KCrSbO6 (space group P2/c, #13)
functional: HSE
calculated energy gap: 3.37 eV

omega-phase Ti, +1% [1-100] uniaxial strain, lateral dimensions fixed
functional: LDA
calculated energy gap: 0.00 eV
measured: unstrained Ti (hexagonal): band gap = 0 eV (a metal, no gap)

tausonite (SrTiO3), uniaxial [110] strain of -0.8%
functional: GW (G₀W₀@PBE)
calculated energy gap: 3.30 eV
measured: unstrained SrTiO3 (cubic perovskite, Pm-3m): band gap = 3.25 eV

Ge2H7Cl3 (space group P1, #1)
functional: HSE
calculated energy gap: 6.34 eV

TiTaMo2 (space group P4/mmm, #123)
functional: GGA-PBE
calculated energy gap: 0.00 eV

Li6Zr4S11 (space group P-1)
functional: r²SCAN
calculated energy gap: 1.40 eV

K2TeSe2 (space group Cmc2_1, #36)
functional: HSE
calculated energy gap: 1.33 eV

Heusler Fe2MnSi
functional: r²SCAN
calculated energy gap: 0.00 eV

PbMgB2O5 (space group P-1, #2)
functional: HSE
calculated energy gap: 3.81 eV

CuIn5Se8 (space group F-43m, #216)
functional: r²SCAN
calculated energy gap: 0.00 eV
measured: CuIn5Se8 (phase not stated): band gap = 1.15 eV

SrPbTi2O6 (space group Pmm2, #25)
functional: HSEsol
calculated energy gap: 3.72 eV
measured: Pb0.5Sr0.5TiO3 (alloy): optical gap = 3.55 eV (film)

Cd6Ti6TeO20 (space group P1)
functional: HSE
calculated energy gap: 4.00 eV

Na3VO4 (space group I-42m), no spin
functional: r²SCAN
calculated energy gap: 4.02 eV

2H-CuInO2 (space group P63/mmc)
functional: PBE0
calculated energy gap: 2.39 eV

BaSnBr3F (space group P2_1/m, #11)
functional: r2SCAN+rVV10
calculated energy gap: 3.41 eV

Mg2BN2Cl (space group Imm2)
functional: HSE
calculated energy gap: 4.86 eV

Ti8Rh3B6 (space group Cmmm, #65)
functional: r²SCAN
calculated energy gap: 0.00 eV

Co4I3Br9 (space group R32, #155)
functional: HSE
calculated energy gap: 2.10 eV

Ca2Y3Ge3 (space group P63/mcm)
functional: r²SCAN
calculated energy gap: 0.00 eV

antifluorite Li2Te, pressure: 4.5 GPa
functional: HSE06@PBE
calculated energy gap: 2.93 eV

BaPt2 (space group Fd-3m)
functional: LDA (VWN)
calculated energy gap: 0.00 eV

antifluorite Rb2Se, (001)-plane biaxial strain: -0.75%
functional: LDA
calculated energy gap: 1.65 eV

zabuyelite (Li2CO3) (space group C2/c)
functional: HSE06+D3
calculated energy gap: 7.27 eV
measured: optical gap = 7.5 eV (roughly, between 7.1 and 7.6 eV by the onset's assumed shape, at 295 K, by reflection electron energy loss spectroscopy)

ThMnSnN (space group P2_1/m, #11)
functional: r2SCAN+rVV10
calculated energy gap: 0.00 eV

Hf3N3SeCl (space group R-3m)
functional: HSE
calculated energy gap: 1.64 eV

rock-salt CaO (space group Fm-3m, #225), uniaxial [001] strain of +3%
functional: HSE06@PBE
calculated energy gap: 5.56 eV
measured: unstrained CaO (Fm-3m): band gap = 6.9 eV (direct, from optical data)

Sc2GaSe2F5 (space group I-4m2, #119)
functional: r²SCAN
calculated energy gap: 1.69 eV

NaRhSi2O6 (space group C2/c, #15)
functional: HSE
calculated energy gap: 3.85 eV

MgZnTe2 (space group P-4m2, #115)
functional: HSE
calculated energy gap: 2.49 eV

ScInGaN3 (space group P3m1, #156)
functional: HSE
calculated energy gap: 2.87 eV

Na2PtIn (space group F-43m, #216)
functional: r²SCAN
calculated energy gap: 0.00 eV

Fe2CoB2 (space group P4/mbm, #127)
functional: r²SCAN
calculated energy gap: 0.00 eV